Calculated properties

Sr5CaO6 (C2/m); the RPA on formation and cohesion (on r2SCAN's orbitals); E_coh (RPA) 5.05 eV/atom; RPA energy of formation ΔE_f -3.06 eV/atom
Ba3SrO4 (Amm2); the RPA on formation and cohesion (on r2SCAN's orbitals); E_coh (RPA) 4.92 eV/atom; RPA energy of formation ΔE_f -2.83 eV/atom
BaSrAl4O8 (Imm2); the RPA on formation and cohesion (on r2SCAN's orbitals); E_coh (RPA) 5.97 eV/atom; RPA energy of formation ΔE_f -3.41 eV/atom
YZr5N4 (C2/m); the RPA on formation and cohesion (on r2SCAN's orbitals); E_coh (RPA) 6.77 eV/atom
Mg4Nb2O9 (P-3c1); the RPA on formation and cohesion (on r2SCAN's orbitals); E_coh (RPA) 5.75 eV/atom; RPA energy of formation ΔE_f -2.98 eV/atom; vs expt.: formation enthalpy = -4424 kJ/mol (powder, DSC heat of reaction of MgO with Nb2O5)
chalcopyrite CuGaS2; the RPA on formation and cohesion (on r2SCAN's orbitals); E_coh (RPA) 3.61 eV/atom; RPA energy of formation ΔE_f -0.74 eV/atom